Simulation summary

According to PBE, LiCaCl3 (Cmc21) has a volume of 26.0 Å³ per atom.
According to r2SCAN+rVV10, Pb₆Te₅I₂ (C2/m) has a volume of 36.6 Å³ per atom.
At the SevenNet-0 (machine-learned potential) level, MoNbCN (P3m1) shows a volume of 10.9 Å³ per atom.
According to r2SCAN+rVV10, ScCo₂KSe₄ (P3̄m1) has a volume of 23.5 Å³ per atom.
At the PBEsol level, Hg3(BO3)2 (C2/m) shows a volume of 14.3 Å³ per atom. Experimentally, Hg3(BO3)2 (R-3c) has a volume of 13.55 Å³/atom (293 K, diffraction).
At the PBE level, Cr3SnN (Pm-3m) shows a volume of 12.4 Å³ per atom.
At the r2SCAN+rVV10 level, 2H-NbSe₂ shows a volume of 22.3 Å³ per atom. When it is measured, the volume is 21.44 Å³/atom (diffraction).
At the PET-OMAD-S (machine-learned potential) level, geikielite (TiMgO₃) (at 5 gigapascals) shows a volume of 9.9 Å³ per atom. In the lab, TiMgO3 (R-3) at ambient pressure shows a volume of 10.26 Å³/atom (diffraction).
At the r2SCAN level, Zr₄H₅ (P4̄2m) shows a volume of 11.9 Å³ per atom.
At the PBEsol level, GaBAsSb (R3m) shows a volume of 20.2 Å³ per atom.
According to PBE, Pt₃Mg (Pm3̄m) has a volume of 15.5 Å³ per atom. In the lab, Pt3Mg (P4/mmm) shows a volume of 14.00 Å³/atom (diffraction).
At the LDA level, AuCuPd₂ (P3m1) shows a volume of 14.1 Å³ per atom.